Calculated properties

1. strontium stannate (space group Imma), holes: HSE06 + spin-orbit coupling peak relaxation-time-normalized power factor at 300 K 26 ×10¹⁰ W/(m K² s), peak relaxation-time-normalized power factor at 600 K 48 ×10¹⁰ W/(m K² s), peak relaxation-time-normalized power factor at 900 K 58 ×10¹⁰ W/(m K² s)
2. Rb2KPaCl8 (space group P2/m): r²SCAN+rVV10 ΔE_hull 103 meV per atom, energy of cohesion 3.84 eV atom⁻¹, D_calc 2.96 g cm⁻³, formation enthalpy with spin-orbit coupling -2.187 eV atom⁻¹
3. Hg3ZnS4 (space group I-42m), temperature: 600, bands: hse06, carriers: electrons, doping: 19: perturbation theory (r²SCAN) ε_∞ (AMSET input) 8.9
4. hexagonal Zr3Al3C5(0001) grown on high-temperature BaSiO3(001): r²SCAN+rVV10 closest atomic contact across the interface 1.88 Å, interface dipole Δ 2.69 eV
5. Ti4TaAl5 (space group P4/mmm): SevenNet-l3i5 (machine-learned potential) lowest Γ-point phonon frequency excluding acoustic modes (imaginary reported as negative) 48.11 cm⁻¹
6. Cu6GaSn (space group P-6m2): r2SCAN meta-GGA unscreened plasma energy of the conduction electrons 7.80 eV, lowest bare plasma energy over all polarisations 7.64 eV, lowest plasmon frequency 14.18 eV, negative of the ratio of the real to the imaginary part of the permittivity at 633 nm 0.50, solar absorptivity of the opaque material 25 %, T_lum (film thickness 10 nm) 34 %
7. Fe14NiIr (space group Cmmm): r²SCAN + spin-orbit coupling orbital moment of Ni for c-axis magnetisation 0.057 Bohr magnetons
8. K4CdF6 (space group R-3c): HSE06 hybrid DFT calculated smallest direct gap 6.95 eV, calculated band gap in the presence of spin-orbit coupling 6.83 eV
9. Bi2Cu2InO4S2 (space group I4/mmm): r²SCAN+rVV10 unscreened plasma energy of the conduction electrons 1.72 eV, lowest bare plasma energy over all polarisations 0.31 eV, lowest plasmon frequency 0.99 eV, width of the transparent region above the plasmon frequency 0.81 eV, solar absorptivity of the opaque material 75 %, T_lum (film thickness 10 nm) 70 %
10. VAg8 (space group I4/mmm): DFT (PBEsol) index of refraction at 589 nm 1.545
11. thulium orthoferrite (space group Pnma), crystal structure from r2SCAN with D4 dispersion: HSE06 hybrid DFT (remark: on the structure from r²SCAN+D4, of the electrons alone, at long wavelengths) index of refraction (n) 2.22, birefringence 0.0599
12. Ca2Pd2ZnAl (space group Ibam): r2SCAN meta-GGA electric field gradient V_zz at Ca 0.90 ×10²¹ V/m², electric field gradient asymmetry η at the calcium nucleus 0.12, Ca quadrupolar coupling constant C_Q (absolute value) 0.887 MHz, Ca NQR frequency ν_NQR (highest line) 0.190 MHz, electric field gradient V_zz at Pd 0.71 ×10²¹ V/m², electric field gradient asymmetry η at the palladium nucleus 0.80
13. a-Al0.8Nd0.2O1.5/GaN stack: dielectric-dependent PBE0 (remark: a learned potential made the glass; 4f levels left out) calculated forbidden gap width of the dielectric 6.72 eV
14. cubic strontium titanium oxide (space group Pm-3m): r2SCAN meta-GGA calculated smallest direct gap 2.63 eV [lab value: smallest direct gap = 3.75 eV (perovskite, ellipsometry)]
15. Ir6Zn5Sn (space group Immm), 119Sn Mössbauer effect: r2SCAN meta-GGA isomer shift (IS) at the Sn site relative to CaSnO3 or SnO2 1.02 mm/s, Mössbauer quadrupole splitting of tin -0.04 mm/s, electric field gradient V_zz at Sn 0.49 ×10²¹ V/m², electric field gradient asymmetry η at the tin nucleus 0.33
16. BaHfZn4 (space group P6/mmm): r2SCAN meta-GGA maximum ρλ over the transport axes 47.5 ×10⁻¹⁶ Ω m²
17. YPd2Zn (space group P63/mmc): r2SCAN meta-GGA electric field gradient V_zz at Zn 6.41 ×10²¹ V/m², electric field gradient asymmetry η at the zinc nucleus 0.00, Zn quadrupolar coupling constant C_Q (absolute value) 18.9 MHz, Zn NQR frequency ν_NQR (highest line) 5.68 MHz
18. ZnBeGe2N4 (space group Pc): G0W0 with spin-orbit coupling calculated bandgap 4.3 eV
19. MgBr2/BiOI bilayer: r²SCAN+rVV10 interlayer binding energy 9.84 meV Å⁻², vertical distance between the layers 3.69 Å, interface dipole Δ -0.0588 eV
20. YBi(BO3)2 (space group R-3), (10-14) surface: r2SCAN meta-GGA (remark: perhaps lowered by a distortion) E_surf 0.6 J m⁻²
21. Mg3GeN (space group Pm-3m): PET-OMat-S (machine-learned potential) volume 16 Å3/atom
22. RaMn2Cm2O7 (space group I4/mmm): r²SCAN+U oxygen 2p occupation number per atom 5.0, O 2p-band center vs. E_F (occupied states) -3.92 eV
23. ZnPo (space group F-43m): r²SCAN+rVV10 modulus of elasticity in shear 20 GPa, Young modulus 52 GPa
24. GeSe3 (space group P2_1/m), (001) in-plane biaxial strain of +0.8%: HSE06 hybrid DFT calculated bandgap 0.3 eV [lab value: GeSe3 (amorphous): optical gap = 2.04 eV (film, evaporated, as-deposited, Tauc plot)]